Calculated properties

(101̄0)-oriented wurtzite InP surface (P6₃mc), slab thickness = 3.6 Å
functional: HSE06@PBE
theoretical Eg^dir: 2.354 eV
experimental value: InP (P63mc): band gap = 1.42 eV (nanostructure, 300 K, photoluminescence)

Cs₄InSbCl₁₂ (P4/mmm)
functional: r²SCAN+rVV10
density: 3.65 g/cm3
energy relative to the most stable decomposition products: -22 meV per atom
E_coh: 3.14 eV/atom